First-principles data

## LiInI in P-1, wavelength: 570, thickness: 10
r2SCAN+rVV10, for the best-conducting or the mean polarisation results
energy of the lowest plasmon for the best-conducting or the mean polarisation: 3.72 eV

## tetragonal Ru2IrO6 in P4_2/mnm
PBE results
density: 8.45 g/cm³
energy above competing phases: -13 meV/atom
cohesive energy: 5.36 eV/atom
states at Fermi level: 0.48 per eV per atom

## Ge3Si in P-4m2
PBEsol results
shear modulus (Hill average): 53.20 GPa
Young's modulus (Hill average): 129.0 GPa
elastic constant C11: 153.9 GPa
elastic constant C12: 22.13 GPa
elastic constant C13: 48.48 GPa

## tetragonal SrHI in P4/nmm
r2SCAN results
volume: 27.4 Å³/atom
expt.: volume 26.91 Å³/atom (diffraction)

## orthorhombic Hf3AlN in Cmcm
PBEsol, fully quasi-harmonic results
mean linear thermal expansion at 300 K in the full quasi-harmonic approximation by PBEsol: 7.0 10⁻⁶/K

## PrH2F in I4/mmm
r2SCAN results
remark: 4f levels left out
calculated least direct gap: 1.02 eV

## cubic NaBaSi2O6 in Fm-3m
r2SCAN results
energy of formation: -2.37 eV/atom

## orthorhombic TlFe2F7 in Pmc2_1
r2SCAN+U results
density: 5.23 g/cm³
energy above competing phases: 0 meV/atom

## orthorhombic ZrScCo4Si4 in Cmmm
LDA results
density of states within about 0.4 eV of the Fermi level: 0.561 states/eV per atom
shear modulus (Hill average): 107.9 GPa
Young's modulus (Hill average): 273.5 GPa
highest zone-centre vibration of the computed cell: 511.1 cm⁻¹
Poisson's ratio (Hill average): 0.268
longitudinal speed of sound in a polycrystal: 7.396 km/s

## orthorhombic Rb2Hg3Te4 in Ibam
a Pourbaix diagram (r2SCAN+rVV10, with tabulated energies of ions and oxides) results
largest share of its atoms other than O and H that dissolve or leave as gas at pH 1 from −0.7 to 0.7 V: 100 %
volume of the solids with oxygen that it turns into where it is least stable at pH 1 from −0.7 to 0.7 V, over its own: 0.0
largest driving force to decompose in water at pH 1 from −0.7 to 0.7 V: 0.69 eV per atom

## tetragonal K3AuH5 in I4/mcm
r2SCAN results
net moment: 0.00 μB/atom

## wurtzite MgS in P6_3mc
PBE results
static permittivity: 6.8
expt.: MgS (rock salt, Fm-3m): static permittivity 11